Simulation summary

1. tetragonal ZrNb<sub>3</sub>Fe<sub>8</sub> [P-4m2], double counting: fixed, bands: r2scan, kelvin: 600: r²SCAN+DMFT at 600 K with a fixed double counting, paramagnetic DMFT spectral gap in the paramagnetic state 0.0 eV, largest screened local moment along one axis from paramagnetic DMFT 0.53 Bohr magnetons, largest equal-time local moment ⟨m_z²⟩^(1/2) from dynamical mean-field theory (DMFT) 1.86 Bohr magnetons
2. orthorhombic BaNi<sub>2</sub>Cu<sub>3</sub> [Cmcm]: PBEsol+DMFT at 600 K with a fixed double counting, paramagnetic DMFT spectral gap in the paramagnetic state 0.0 eV, DMFT mass enhancement 1.39, DMFT Sommerfeld coefficient per mole of formula units 14.5 mJ/(mol K²), largest equal-time local moment ⟨m_z²⟩^(1/2) from dynamical mean-field theory (DMFT) 0.96 Bohr magnetons, largest screened local moment along one axis from paramagnetic DMFT 0.15 Bohr magnetons
3. orthorhombic MoMn [Cmme], double counting: fixed, bands: r2scan, kelvin: 600: r²SCAN+DMFT at 600 K with a fixed double counting, paramagnetic DMFT spectral gap in the paramagnetic state 0.0 eV, largest screened local moment along one axis from paramagnetic DMFT 2.58 Bohr magnetons, largest equal-time local moment ⟨m_z²⟩^(1/2) from dynamical mean-field theory (DMFT) 3.09 Bohr magnetons
4. monoclinic Fe<sub>3</sub>GaAl<sub>2</sub> [C2/m], double counting: fixed, bands: r2scan, kelvin: 600: r²SCAN+DMFT at 600 K with a fixed double counting, paramagnetic DMFT spectral gap in the paramagnetic state 0.0 eV, largest screened local moment along one axis from paramagnetic DMFT 1.50 Bohr magnetons, largest equal-time local moment ⟨m_z²⟩^(1/2) from dynamical mean-field theory (DMFT) 2.14 Bohr magnetons
5. orthorhombic CrMnAlC [Pmma], double counting: fixed, bands: r2scan, kelvin: 600: r²SCAN+DMFT at 600 K with a fixed double counting, paramagnetic DMFT spectral gap in the paramagnetic state 0.0 eV, largest screened local moment along one axis from paramagnetic DMFT 1.15 Bohr magnetons, largest equal-time local moment ⟨m_z²⟩^(1/2) from dynamical mean-field theory (DMFT) 2.24 Bohr magnetons
6. tetragonal LiFe<sub>4</sub>N<sub>4</sub> [P-4]: r²SCAN+DMFT at 600 K with a fixed double counting, paramagnetic DMFT spectral gap in the paramagnetic state 0.0 eV, largest equal-time local moment ⟨m_z²⟩^(1/2) from dynamical mean-field theory (DMFT) 2.09 Bohr magnetons, largest screened local moment along one axis from paramagnetic DMFT 0.81 Bohr magnetons
7. NbMn2Ga5 [P4/mmm], double counting: fixed, bands: r2scan, kelvin: 600: r²SCAN+DMFT at 600 K with a fixed double counting, paramagnetic DMFT spectral gap in the paramagnetic state 0.0 eV, largest screened local moment along one axis from paramagnetic DMFT 3.26 Bohr magnetons, largest equal-time local moment ⟨m_z²⟩^(1/2) from dynamical mean-field theory (DMFT) 3.47 Bohr magnetons
8. Mn3Fe [Pmmm], double counting: fixed, kelvin: 600: r²SCAN+DMFT at 600 K with a fixed double counting, paramagnetic DMFT spectral gap in the paramagnetic state 0.0 eV, largest screened local moment along one axis from paramagnetic DMFT 2.59 Bohr magnetons, largest equal-time local moment ⟨m_z²⟩^(1/2) from dynamical mean-field theory (DMFT) 3.09 Bohr magnetons
9. hexagonal MoMnRu<sub>6</sub> [P-6m2], j: 0.95, double counting: fixed, bands: r2scan, kelvin: 600: r²SCAN+DMFT at 600 K with J = 0.95 eV and a fixed double counting, paramagnetic DMFT spectral gap in the paramagnetic state 0.0 eV, largest screened local moment along one axis from paramagnetic DMFT 1.83 Bohr magnetons, largest equal-time local moment ⟨m_z²⟩^(1/2) from dynamical mean-field theory (DMFT) 2.84 Bohr magnetons
10. cubic NiPd<sub>2</sub>Cu [Fm-3m], double counting: fixed, bands: pbesol, kelvin: 600: PBEsol+DMFT at 600 K with a fixed double counting, paramagnetic DMFT spectral gap in the paramagnetic state 0.0 eV, largest screened local moment along one axis from paramagnetic DMFT 0.83 Bohr magnetons, largest equal-time local moment ⟨m_z²⟩^(1/2) from dynamical mean-field theory (DMFT) 1.07 Bohr magnetons
11. CaY3Co4C4 [P-42m], double counting: fixed, bands: r2scan, kelvin: 600: r²SCAN+DMFT at 600 K with a fixed double counting, paramagnetic DMFT spectral gap in the paramagnetic state 0.0 eV, largest screened local moment along one axis from paramagnetic DMFT 0.58 Bohr magnetons, largest equal-time local moment ⟨m_z²⟩^(1/2) from dynamical mean-field theory (DMFT) 1.48 Bohr magnetons
12. hexagonal TiMnGe [P-62m], double counting: fixed, bands: pbesol, kelvin: 600: PBEsol+DMFT at 600 K with a fixed double counting, paramagnetic DMFT spectral gap in the paramagnetic state 0.0 eV, largest screened local moment along one axis from paramagnetic DMFT 2.10 Bohr magnetons, largest equal-time local moment ⟨m_z²⟩^(1/2) from dynamical mean-field theory (DMFT) 2.77 Bohr magnetons
13. tetragonal Mn<sub>2</sub>TcSi [I4/mmm], double counting: fixed, bands: pbesol, kelvin: 600: PBEsol+DMFT at 600 K with a fixed double counting, paramagnetic DMFT spectral gap in the paramagnetic state 0.0 eV, largest screened local moment along one axis from paramagnetic DMFT 1.96 Bohr magnetons, largest equal-time local moment ⟨m_z²⟩^(1/2) from dynamical mean-field theory (DMFT) 2.68 Bohr magnetons
14. tetragonal MnGe<sub>2</sub> [I4/mcm], double counting: fixed, bands: pbesol, kelvin: 600: PBEsol+DMFT at 600 K with a fixed double counting, paramagnetic DMFT spectral gap in the paramagnetic state 0.0 eV, DMFT mass enhancement 3.45, DMFT Sommerfeld coefficient per mole of formula units 37.1 mJ/(mol K²), largest screened local moment along one axis from paramagnetic DMFT 1.63 Bohr magnetons, largest equal-time local moment ⟨m_z²⟩^(1/2) from dynamical mean-field theory (DMFT) 2.46 Bohr magnetons
15. hexagonal LiV<sub>2</sub>N<sub>3</sub> [P6<sub>3</sub>/mcm], double counting: fixed, bands: r2scan, kelvin: 600: r²SCAN+DMFT at 600 K with a fixed double counting, paramagnetic DMFT spectral gap in the paramagnetic state 0.0 eV, DMFT mass enhancement 1.34, DMFT Sommerfeld coefficient per mole of formula units 11.9 mJ/(mol K²), largest screened local moment along one axis from paramagnetic DMFT 0.28 Bohr magnetons, largest equal-time local moment ⟨m_z²⟩^(1/2) from dynamical mean-field theory (DMFT) 1.66 Bohr magnetons
16. hexagonal Co<sub>3</sub>Rh<sub>5</sub> [P-6m2], double counting: fixed, bands: r2scan, kelvin: 600: r²SCAN+DMFT at 600 K with a fixed double counting, paramagnetic DMFT spectral gap in the paramagnetic state 0.0 eV, largest screened local moment along one axis from paramagnetic DMFT 0.96 Bohr magnetons, largest equal-time local moment ⟨m_z²⟩^(1/2) from dynamical mean-field theory (DMFT) 1.71 Bohr magnetons
17. orthorhombic ZrMnSi<sub>2</sub> [Pbam]: r²SCAN+DMFT at 600 K with a fixed double counting, paramagnetic DMFT spectral gap in the paramagnetic state 0.0 eV, largest equal-time local moment ⟨m_z²⟩^(1/2) from dynamical mean-field theory (DMFT) 2.09 Bohr magnetons, largest screened local moment along one axis from paramagnetic DMFT 0.92 Bohr magnetons
18. kagome Fe<sub>3</sub>Sn<sub>2</sub>: r²SCAN+DMFT at 600 K with a fixed double counting, paramagnetic DMFT spectral gap in the paramagnetic state 0.0 eV, largest equal-time local moment ⟨m_z²⟩^(1/2) from dynamical mean-field theory (DMFT) 2.26 Bohr magnetons, largest screened local moment along one axis from paramagnetic DMFT 1.60 Bohr magnetons
19. cubic VPd<sub>6</sub>Sb [Fm-3m], double counting: fixed, bands: r2scan, kelvin: 600: r²SCAN+DMFT at 600 K with a fixed double counting, paramagnetic DMFT spectral gap in the paramagnetic state 0.0 eV, largest equal-time local moment ⟨m_z²⟩^(1/2) from dynamical mean-field theory (DMFT) 2.70 Bohr magnetons
20. tetragonal LiFe<sub>2</sub>AlSi<sub>2</sub> [P4mm], double counting: fixed, bands: r2scan, kelvin: 600: r²SCAN+DMFT at 600 K with a fixed double counting, paramagnetic DMFT spectral gap in the paramagnetic state 0.0 eV
21. Ba3Ru2O7 [I4/mmm], j: 0.2, double counting: following, bands: r2scan, kelvin: 600: r²SCAN+DMFT at 600 K with J = 0.2 eV, paramagnetic DMFT spectral gap in the paramagnetic state 0.0 eV, largest screened local moment along one axis from paramagnetic DMFT 0.56 Bohr magnetons, largest equal-time local moment ⟨m_z²⟩^(1/2) from dynamical mean-field theory (DMFT) 1.53 Bohr magnetons
22. Fe13Si2 [P-1]: r²SCAN+DMFT at 600 K with a fixed double counting, paramagnetic DMFT spectral gap in the paramagnetic state 0.0 eV, largest equal-time local moment ⟨m_z²⟩^(1/2) from dynamical mean-field theory (DMFT) 2.46 Bohr magnetons, largest screened local moment along one axis from paramagnetic DMFT 2.07 Bohr magnetons
23. cubic Tc<sub>3</sub>Mn<sub>2</sub>C [P4<sub>1</sub>32], double counting: fixed, bands: r2scan, kelvin: 600: r²SCAN+DMFT at 600 K with a fixed double counting, paramagnetic DMFT spectral gap in the paramagnetic state 0.0 eV, local magnetic moment at long times in dynamical mean-field theory 1.31 Bohr magnetons, instantaneous on-site magnetic moment m<sub>inst</sub> (DMFT) 2.5 Bohr magnetons
24. orthorhombic CoPd<sub>4</sub>Ga<sub>3</sub> [Pbam], double counting: fixed, bands: pbesol, kelvin: 600: PBEsol+DMFT at 600 K with a fixed double counting, paramagnetic DMFT spectral gap in the paramagnetic state 0.0 eV, DMFT mass enhancement 1.66, DMFT Sommerfeld coefficient per mole of formula units 13.1 mJ/(mol K²), largest screened local moment along one axis from paramagnetic DMFT 0.59 Bohr magnetons, largest equal-time local moment ⟨m_z²⟩^(1/2) from dynamical mean-field theory (DMFT) 1.52 Bohr magnetons
25. TaVMn2 [Fm-3m], double counting: fixed, bands: r2scan, kelvin: 600: r²SCAN+DMFT at 600 K with a fixed double counting, paramagnetic DMFT spectral gap in the paramagnetic state 0.0 eV, DMFT mass enhancement 1.16, DMFT Sommerfeld coefficient per mole of formula units 3.4 mJ/(mol K²), largest screened local moment along one axis from paramagnetic DMFT 0.01 Bohr magnetons, largest equal-time local moment ⟨m_z²⟩^(1/2) from dynamical mean-field theory (DMFT) 1.81 Bohr magnetons
26. cubic Ti<sub>6</sub>PtAu [Pm-3], u: 4.6, double counting: fixed, bands: r2scan, kelvin: 600: r²SCAN+DMFT at 600 K with U = 4.6 eV and a fixed double counting, paramagnetic DMFT spectral gap in the paramagnetic state 0.0 eV, DMFT mass enhancement 1.24, DMFT Sommerfeld coefficient per mole of formula units 22.6 mJ/(mol K²), largest screened local moment along one axis from paramagnetic DMFT 0.18 Bohr magnetons, largest equal-time local moment ⟨m_z²⟩^(1/2) from dynamical mean-field theory (DMFT) 1.627 Bohr magnetons
27. SrPd2Ge2 [I4/mmm]: r²SCAN+DMFT at 600 K with a fixed double counting, paramagnetic DMFT spectral gap in the paramagnetic state 0.0 eV, DMFT mass enhancement 1.01, instantaneous on-site magnetic moment m<sub>inst</sub> (DMFT) 0.701 Bohr magnetons, local magnetic moment at long times in dynamical mean-field theory 0.01 Bohr magnetons [observed: band gap 0 eV (a metal, no gap)]
28. hexagonal VSi<sub>2</sub>N<sub>4</sub> [P6<sub>3</sub>/mmc], double counting: following, bands: r2scan, kelvin: 600: r²SCAN+DMFT at 600 K, paramagnetic DMFT spectral gap in the paramagnetic state 0.0 eV, largest screened local moment along one axis from paramagnetic DMFT 0.50 Bohr magnetons, largest equal-time local moment ⟨m_z²⟩^(1/2) from dynamical mean-field theory (DMFT) 1.67 Bohr magnetons
29. Cr6Ni16Si7 [Fm-3m]: PBEsol+DMFT at 600 K with a fixed double counting, paramagnetic DMFT spectral gap in the paramagnetic state 0.0 eV, largest equal-time local moment ⟨m_z²⟩^(1/2) from dynamical mean-field theory (DMFT) 4.13 Bohr magnetons, largest screened local moment along one axis from paramagnetic DMFT 3.98 Bohr magnetons
30. rhombohedral Sc<sub>2</sub>Fe<sub>3</sub>Ir [R-3m]: r²SCAN+DMFT at 600 K with a fixed double counting, paramagnetic DMFT spectral gap in the paramagnetic state 0.0 eV, largest equal-time local moment ⟨m_z²⟩^(1/2) from dynamical mean-field theory (DMFT) 2.08 Bohr magnetons, largest screened local moment along one axis from paramagnetic DMFT 1.11 Bohr magnetons
31. LaNiAs2 [P4/nmm], double counting: fixed, bands: r2scan, kelvin: 600: r²SCAN+DMFT at 600 K with a fixed double counting, paramagnetic DMFT spectral gap in the paramagnetic state 0.0 eV, DMFT mass enhancement 1.27, DMFT Sommerfeld coefficient per mole of formula units 9.1 mJ/(mol K²), largest screened local moment along one axis from paramagnetic DMFT 0.12 Bohr magnetons, largest equal-time local moment ⟨m_z²⟩^(1/2) from dynamical mean-field theory (DMFT) 1.00 Bohr magnetons
32. InV2O6 [P21/m], double counting: following, bands: pbesol, kelvin: 600: PBEsol+DMFT at 600 K, paramagnetic DMFT spectral gap in the paramagnetic state 0.0 eV, DMFT mass enhancement 1.75, DMFT Sommerfeld coefficient per mole of formula units 25.2 mJ/(mol K²), largest screened local moment along one axis from paramagnetic DMFT 0.39 Bohr magnetons, largest equal-time local moment ⟨m_z²⟩^(1/2) from dynamical mean-field theory (DMFT) 1.49 Bohr magnetons